ordered SnTe0.25S0.75 [Pm, no. 6] by r²SCAN + SOC (remark: The undoped crystal's own electrons and holes change the coefficient by 10 μV/K or more up to 10¹⁸ per cm³ at 600 K and up to 10¹⁹ at 900 K, and the second set's often at heavier doping and lower temperature too. Those values hang on the gap, and on giving electrons and holes the same relaxation time. r2SCAN usually makes a gap too narrow. HSE06 gives these bands a gap of 0.66 eV) -> undoped Seebeck coefficient (300 K) 73 μV/K, undoped Seebeck coefficient (600 K) 50 μV/K
C8H12ClCu [P-1, no. 2] by r²SCAN+rVV10 -> field gradient Vzz (Cu) -4.93 ×10²¹ V/m², field gradient's asymmetry (Cu) 0.44, quadrupole coupling size (Cu) 26.2 MHz, highest NQR line (Cu) 13.5 MHz, field gradient Vzz (Cl) -8.66 ×10²¹ V/m², field gradient's asymmetry (Cl) 0.16
CaTlAlS4 [Cmcm, no. 63], lattice fixed to that of CaInAlS4 by B3LYP -> calculated smallest direct gap 2.224 eV
LiPmGeO4 [Pbcn, no. 60] by hybrid DFT (HSE06) (remark: 4f levels left out) -> calculated least direct gap 6.12 eV
TaW7 [Im-3m, no. 229] by DFT (r2SCAN) -> plasma frequency 7.03 eV, rms Fermi velocity 9.53 ×10⁵ m/s, resistivity times mean free path 10.2 ×10⁻¹⁶ Ω m²
La2RuZn2 [C2/m, no. 12] by DFT (r2SCAN) -> mean Bader basin volume (La) 25.1 Å³, mean Bader basin volume (Ru) 25.0 Å³, mean Bader basin volume (Zn) 23.1 Å³
SrTiTeO6 [P-31c] by DFT (r2SCAN) -> energy above hull 0.0 meV/atom, cohesive energy 5.32 eV/atom, density 4.76 g/cm³, formation energy with spin-orbit coupling -2.448 eV/atom
Ca2FePt3Si4 [P-4m2, no. 115] by DFT (r2SCAN) -> plasma frequency 2.27 eV, rms Fermi velocity 3.00 ×10⁵ m/s, resistivity times mean free path 31.5 ×10⁻¹⁶ Ω m², lowest plasma frequency 1.38 eV, highest plasma frequency 2.61 eV, resistivity times mean free path along best axis 24.7 ×10⁻¹⁶ Ω m²
film of largely disordered CdTa on amorphous ZrO2, with 7 interfacial O atoms per nm² by DFT (r2SCAN) (remark: a learned potential made the glass) -> work function of the parted electrode 4.650 eV
epsilon-Fe2N [P-31m] by DFT (r2SCAN) -> density 6.90 g/cm³, energy above competing phases 108 meV/atom, cohesive energy 4.71 eV/atom, states at Fermi level 0.47 per eV per atom [lab value: Fe2N (phase not stated): density 7.08 g/cm³ (X-ray density)]
disilicon dinitride oxide (Si2N2O) [Cmc21, no. 36], (F_O–P_Si) defect complex by hybrid DFT (HSE06) -> metastable transition level above valence band (0/-1) 5.63 eV, metastable transition level below conduction band (0/-1) 0.98 eV, metastable transition level above valence band (-1/-2) 4.91 eV, metastable transition level below conduction band (-1/-2) 1.70 eV, metastable transition level above valence band (-2/-3) 6.46 eV, metastable transition level below conduction band (-2/-3) 0.15 eV
PbTbCuSe3 [Pnma, no. 62] by DFT (r2SCAN) (remark: 4f levels left out) -> energy above hull 0.0 meV/atom, density 7.55 g/cm³, formation energy with spin-orbit coupling -1.156 eV/atom [lab value: PbTbCuSe3 (orthorhombic): density 7.651 g/cm³ (calculated from X-ray cell)]
Mg2Cd5Se2Te5 [Cm, no. 8], neutral point defect V_Se (next to 1 Cd and 3 Mg), pure-element reservoirs, 42-atom supercell by hybrid DFT (HSE06) (remark: doubtful: it includes the strain energy of another functional's geometry) -> formation energy 3.78 eV
β-Ga2O3 [C2/m], F on O's site next to interstitial O by hybrid DFT (HSE06) (remark: the host may rearrange around F_O–O_i(+2); shallow levels aren't counted) -> highest stable charge 2 e
Pb2BiInS5 [Cmc21, no. 36] by r²SCAN+rVV10 -> mean Bader basin volume (Pb) 24.3 Å³, mean Bader basin volume (Bi) 21.5 Å³, mean Bader basin volume (In) 17.4 Å³, mean Bader basin volume (S) 27.0 Å³
Ti3Bi [C2/c], Zr substituting for Ti (10-fold site), 1 in 24 by optB88-vdW -> density of states within about 0.4 eV of the Fermi level 1.109 states/eV per atom
Ba3BAsS7 [Pnma, no. 62] by r²SCAN+rVV10 -> rms displacement at 298 K (As, a) 0.104 Å, rms displacement at 298 K (As, b) 0.099 Å, rms displacement at 298 K (As, c) 0.103 Å, rms displacement at 298 K (S, a) 0.135 Å, rms displacement at 298 K (S, b) 0.130 Å, rms displacement at 298 K (S, c) 0.126 Å
1T-Li2NiO2 by SCAN -> largest spin moment on one atom 1.675 μB
Dy2O3 [Ia-3], B on O's site by hybrid DFT (HSE06) (remark: further charges may be stable) -> zero phonon line (hole capture at charge +2) 3.61 eV, relaxation energy (hole capture at charge +2) 0.96 eV, mean phonon energy (hole capture at charge +2) 54 meV, lower bound on the Huang Rhys factor (hole capture at charge +2) 17.7, classical barrier to nonradiative capture (hole capture at charge +2) 1.82 eV, emission peak if radiative (hole capture at charge +2) 2.65 eV
Rb3GeSe3 [C2/m] by r²SCAN+rVV10 -> hole mass (at 2° from the normal to the ab plane) 0.86 m_e, hole mass (along b) 1.4 m_e, hole mass (at 2° from a) 4.2 m_e
Ba7Fe5Ge2O20 [R-3m] by hybrid DFT (HSE06) -> calculated gap of one spin 2.75 eV
marcasite-type ruthenium dinitride, T = 300 K by DFT (r2SCAN) -> cubic forces at classical thermal displacements percent of harmonic 15, four phonon percent of heat carrying phonons scattering 5, tunnelling percent of conductivity 0.00
covellite copper(II) sulphide by DFT (r2SCAN) -> volume 16.8 Å³/atom [lab value: volume 17.01 Å³/atom (diffraction)]
cobalt monogermanide (CoGe) [Pnma, no. 62] by hybrid DFT (HSE06) -> calculated band gap 1.15 eV [lab value: CoGe (P213): band gap 0 eV (metallic, no gap)]
ZrFePd6 [P4/mmm, no. 123] by DFT (r2SCAN) -> magnetisation 0.43 T, spin polarisation at Fermi level -11 %
platinum disulphide (PtS2) [P-3m1, no. 164] by phonons at Γ and the response to a field (r²SCAN+rVV10) -> static permittivity, as AMSET was given it 16.2, polar phonon's effective energy 40 meV
V4CTe5 [C2/m] by r²SCAN+rVV10 -> electrons per atom (filled shells, Te 5p) 4.3, band centre from the Fermi level (filled shells, Te 5p) -3.15 eV
NiCuCl6 [R-3, no. 148] by DFT (r2SCAN) -> volume 19.8 Å³/atom
Mo2Rh2Pt [C2/c, no. 15] by DFT (r2SCAN) -> mean Bader basin volume (Mo) 13.1 Å³, mean Bader basin volume (Rh) 14.9 Å³, mean Bader basin volume (Pt) 17.2 Å³
NbPd5 [C2/m], Pt substituting for Pd (site 2 of 3), 3.33% Pt by DFT (r2SCAN) -> lattice constant a 4.827 Å, lattice constant b 8.363 Å, lattice constant c 4.788 Å, mean distance from the doped site to its 12 nearest neighbours 2.781 Å, change in volume per atom 0.102 %
Nb6OsPt [Pm-3, no. 200] by DFT (r2SCAN) -> formation energy -0.40 eV/atom
LiLaCe2N4 [Cmcm, no. 63] by DFT (r2SCAN) -> bulk modulus 134 GPa